Bi4Ta2O11 (P-1, no. 2), Ta_i defect; r²SCAN with HSE06 band edges (remark: further charges may be stable); number of unpaired electrons per defect of charge +5 0.00; number of unpaired electrons per defect of charge +4 1; number of unpaired electrons per defect of charge +3 0.00; number of unpaired electrons per defect of charge +1 0.00
LaPt2Mg2 (P4/mmm); vdW-DF3-opt2 (remark: without LO-TO splitting); ω_max(Γ) 342 cm-1
NaBaHgBi (F-43m, no. 216), +0.5% equibiaxial strain in (111); SCAN0; calculated energy band gap 1.74 eV
γ-lithium orthovanadate; HSE06; calculated direct gap Eg^dir 5.63 eV; calculated SOC-corrected band gap 5.62 eV; vs lab value: Li3VO4 (Pmn21): optical gap = 3.87 eV (single crystal, UV-visible transmission edge)
Sc3GaS (Pnma, no. 62); r²SCAN; per-atom electron population of the occupied Sc(3d) states 1.9; occupied Sc 3d band centre relative to EF -1.98 eV; per-atom electron population of the occupied Ga(4s) states 1.3; occupied Ga 4s band centre relative to EF -6.28 eV; per-atom electron population of the occupied Ga(4p) states 2.8; occupied Ga 4p band centre relative to EF -1.77 eV
BaCo(AsO4)2 (R-3); r²SCAN+U; E_form -1.68 eV per atom
(0001)-oriented BiSb3Te6 surface (R-3m, no. 166), top layer 4 Te, then BiSb3, from the bulk band edges; HSE06; VBM depth below vacuum 4.86 eV
Cs2LiSbBr6 (Fm-3m, no. 225); PBE0; calculated energy band gap 3.71 eV
Cu2Cd(SeO3)2Cl2 (C2/c, no. 15); r²SCAN+U; distance to the convex hull 0.0 meV atom⁻¹; density 4.66 g/cm^3
MoTeS4 (P2/m, no. 10), (100) in-plane biaxial strain of +3%, no out-of-plane cell relaxation; rVV10 (remark: doubtful: it relaxed to a cell whose proportions differ from the given one's by over 8%); magnetic moment per atom 0.09 μB per atom
RbSb2Se4 (P-1, no. 2); r²SCAN+rVV10; per-atom electron population of the occupied Rb(4p) states 6.0; Rb 4p-band center vs. VBM (occupied states) -11.00 eV; per-atom electron population of the occupied Sb(5s) states 1.8; Sb 5s-band center vs. VBM (occupied states) -8.62 eV; per-atom electron population of the occupied Sb(5p) states 2.6; per-atom electron population of the occupied Se(4p) states 4.5
SrZrSi2O7 (P2_1/c, no. 14); r²SCAN; high-frequency edge of the phonon DOS 1118 cm-1; maximum longitudinal phonon frequency at the Gamma point 1118 cm-1; mean vibrational frequency 450 cm-1; Debye temperature ΘD based on the mean phonon frequency ⟨ω⟩ 862 K; largest phonon DOS gap 141 cm-1; zero-point energy correction 83.6 meV atom⁻¹
Ho4RhCd (F-43m); r²SCAN; ε2 at 0.5 eV excluding the intraband (Drude) term 71; ε2 at 0.75 eV excluding the intraband (Drude) term 43; ε2 at 1 eV excluding the intraband (Drude) term 36; ε2 at 1.25 eV excluding the intraband (Drude) term 34; ε2 at 1.5 eV excluding the intraband (Drude) term 22; ε2 at 2 eV excluding the intraband (Drude) term 19
C12H14N4O6 (P-1, no. 2); r²SCAN with spin–orbit coupling; valence-band spin-splitting energy 0.00 meV; valence-band spin-splitting constant 0.00 eV Å; SOC-induced conduction-band spin splitting 0.00 meV; linear spin-splitting coefficient of the conduction band 0.00 eV Å
ScRhGaAl4 (P4/mmm, no. 123), Cd_Al defect, 1-in-16 replacement; HSE06; DOS within ~0.4 eV of EF 0.227 states/eV per atom
BaRh2SnGe (I4mm, no. 107); r²SCAN; per-atom electron population of the occupied Ba(5p) states 6.0; occupied Ba 5p band centre relative to EF -13.86 eV; per-atom electron population of the occupied Rh(4d) states 8.5; occupied Rh 4d band centre relative to EF -2.71 eV; per-atom electron population of the occupied Sn(5s) states 1.5; occupied Sn 5s band centre relative to EF -7.68 eV